crystal & space group & theory & remark & result & lab value \\
\hline
Cu$_{3}$TeS$_{3}$F & R3m, No. 160 & r²SCAN & - & high-frequency relative permittivity 9.61; phonon contribution to the static permittivity 4.83; n 3.10; birefringence δ 0.661; optical reflectivity at photon energies below E$_{g}$ 0.262; electronic dipole polarizability 26.2 Å³ per formula unit & - \\
Ti$_{3}$ZnLa$_{2}$O$_{10}$ & I$\bar{4}$m2, No. 119 & HSE & - & high-frequency relative permittivity 4.77; n 2.18; birefringence δ 0.047; optical reflectivity at photon energies below E$_{g}$ 0.138; electronic dipole polarizability 26.2 Å³ per formula unit & - \\
HgAgPS$_{4}$ & Pc, No. 7 & r²SCAN & - & high-frequency relative permittivity 6.60; phonon contribution to the static permittivity 6.58; n 2.57; birefringence δ 0.083; optical reflectivity at photon energies below E$_{g}$ 0.193; electronic dipole polarizability 24.3 Å³ per formula unit & - \\
HgReO4 & P21/c & HSE & - & high-frequency relative permittivity 3.83; n 1.96; birefringence δ 0.141; optical reflectivity at photon energies below E$_{g}$ 0.105; electronic dipole polarizability 11.4 Å³ per formula unit & - \\
Sr4Al6WO16 & I-43m & r²SCAN & has imaginary modes & high-frequency relative permittivity 2.61; n 1.61; birefringence δ 0.000; optical reflectivity at photon energies below E$_{g}$ 0.055; electronic dipole polarizability 36.0 Å³ per formula unit; highest polar LO phonon frequency 968 cm^-1 & - \\
ZnHgS$_{2}$ & R3m, No. 160 & HSE06+D3 & - & high-frequency relative permittivity 6.27; frequency of the lowest-lying optic mode at the zone centre 39 cm^-1; highest Γ-point phonon frequency including LO–TO splitting 353 cm^-1 & - \\
CsLiSO4 & Pnma & r²SCAN & has imaginary modes & high-frequency relative permittivity 2.34; n 1.53; birefringence δ 0.005; optical reflectivity at photon energies below E$_{g}$ 0.044; electronic dipole polarizability 8.31 Å³ per formula unit; highest polar LO phonon frequency 1224 cm^-1 & - \\
alpha-cristobalite SiO$_{2}$ & P4$_{1}$2$_{1}$2, No. 92 & r²SCAN & - & high-frequency relative permittivity 2.20; phonon contribution to the static permittivity 1.72; n 1.48; birefringence δ 0.004; optical reflectivity at photon energies below E$_{g}$ 0.038; electronic dipole polarizability 2.93 Å³ per formula unit & electronic permittivity 2.202 (along c), refractive index 1.485 (low-cristobalite, at 589 nm, 298 K, synthetic, mean index, white light, immersion), size of the birefringence 0.003 (α-cristobalite, single crystal, average value for the natural mineral) \\
infinite-layer FeSrO$_{2}$ & - & HSE & - & high-frequency relative permittivity 4.76; n 2.18; birefringence δ 0.250; optical reflectivity at photon energies below E$_{g}$ 0.138; electronic dipole polarizability 7.37 Å³ per formula unit & - \\
SnMnNi$_{2}$O$_{6}$ & R3, No. 146 & HSE & - & high-frequency relative permittivity 5.66; n 2.38; birefringence δ 0.017; optical reflectivity at photon energies below E$_{g}$ 0.167; electronic dipole polarizability 14.8 Å³ per formula unit & - \\
MgB$_{12}$C$_{2}$ & Imma, No. 74 & r²SCAN & - & high-frequency relative permittivity 7.39; phonon contribution to the static permittivity 4.27; n 2.72; birefringence δ 0.120; optical reflectivity at photon energies below E$_{g}$ 0.214; electronic dipole polarizability 17.7 Å³ per formula unit & - \\
Ba$_{4}$KSb$_{3}$O & I4/mcm, No. 140 & HSE & - & high-frequency relative permittivity 6.75; n 2.60; birefringence δ 0.029; optical reflectivity at photon energies below E$_{g}$ 0.197; electronic dipole polarizability 50.7 Å³ per formula unit & - \\
BiTeO$_{4}$ & Cc, No. 9 & r²SCAN & - & high-frequency relative permittivity 5.27; phonon contribution to the static permittivity 29.0; n 2.30; birefringence δ 0.155; optical reflectivity at photon energies below E$_{g}$ 0.155; electronic dipole polarizability 11.8 Å³ per formula unit & - \\
GdLiSe$_{2}$ & R$\bar{3}$m, No. 166 & HSE & - & high-frequency relative permittivity 6.01; n 2.45; birefringence δ 0.203; optical reflectivity at photon energies below E$_{g}$ 0.177; electronic dipole polarizability 14.2 Å³ per formula unit & - \\
ZrYO$_{3}$ & C2, No. 5 & r²SCAN & - & high-frequency relative permittivity 6.65; phonon contribution to the static permittivity 16.6; n 2.58; birefringence δ 0.142; optical reflectivity at photon energies below E$_{g}$ 0.195; electronic dipole polarizability 10.8 Å³ per formula unit & - \\
BaH2 & Pnma & HSE & - & high-frequency relative permittivity 3.89; n 1.97; birefringence δ 0.033; optical reflectivity at photon energies below E$_{g}$ 0.107; electronic dipole polarizability 6.50 Å³ per formula unit & - \\